GGA-PBEsol predicts that 2H-LiNbS2 (P63/mmc) has a unit-cell edge length a of 3.330 Å, a c-axis length of 12.85 Å, a theoretical density of 4.412 g/cc, an average distance from each atom to its closest neighbor of 2.491 Å, a shortest bond length from Nb to its first coordination sphere of 2.477 Å and a distance from niobium to the furthest atom in its first coordination sphere of 2.477 Å. Experiment gives it a = 3.331, c = 12.9 Å.

PW91 predicts that GaSrSiH (P3m1) has a harmonic average of the effective mass of holes over crystal directions of 0.403 m₀.

r²SCAN gives AlBO$_{3}$ (aluminum orthoborate) (R$\bar{3}$) a V/N of 9.0 Å³/atom. In the lab, AlBO3 (R-3c) shows a volume of 7.91 Å³/atom (diffraction).

GGA-PBEsol gives CaZnSe2 (P3m1) a formation energy from the elements of -1.09 eV atom⁻¹.

MS2 predicts that ordered Mg$_{0.5}$Zn$_{0.5}$S$_{0.5}$Se$_{0.5}$ (P3m1) (at a pressure of 1.5 GPa) has a harmonic average of the effective mass of holes over crystal directions of 0.578 m₀.

bond-order (force field) gives sphalerite-type cadmium selenide a V/N of 27.6 Å³/atom. Experimentally, CdSe (P63mc) has a volume of 28.05 Å³/atom (diffraction).

HSE gives AuRb$_{3}$Ge$_{4}$ (Pmmn) a theoretical direct gap E$_{g}$^dir of 1.52 eV, a theoretical density of 4.55 g/cc and a signed distance to the hull of all other phases (positive above) of -73 meV per atom.

HSE gives AlVO4 (Pc) a theoretical direct gap E$_{g}$^dir of 1.98 eV.